DFT results

According to GGA-PBEsol, monoclinic Pb7Ge5O16 (space group Pm) has a volume of 16.8 Å³ per atom.

At the r²SCAN level, monoclinic Ca4InGe (space group C2/c) shows a volume of 31.3 Å³ per atom.

According to TPSS, rhombohedral CaSc2B2O7 (space group R32) (at p = 2 GPa) has a volume of 15.4 Å³ per atom.

At the DFT-LDA level, Cs2MgGe3Se8 (space group P212121) shows a volume of 28.4 Å³ per atom. As measured, Cs2MgGe3Se8 (P212121) has a volume of 30.95 Å³/atom (293 K, diffraction).

According to r²SCAN, hexagonal FeCo3 (space group P63/mmc) has a volume of 11.1 Å³ per atom.

At the r²SCAN+U level, Li2PuMo2O10 (space group P-1) shows a volume of 15.1 Å³ per atom.

At the r²SCAN level, orthorhombic Na2CuP (space group Pnma) shows a volume of 22.0 Å³ per atom. When Na2CuP (Cmcm) is measured, the volume is 20.05 Å³/atom (diffraction).

At the r²SCAN level, orthorhombic SrRhSn4 (space group Cmcm) shows a volume of 25.0 Å³ per atom.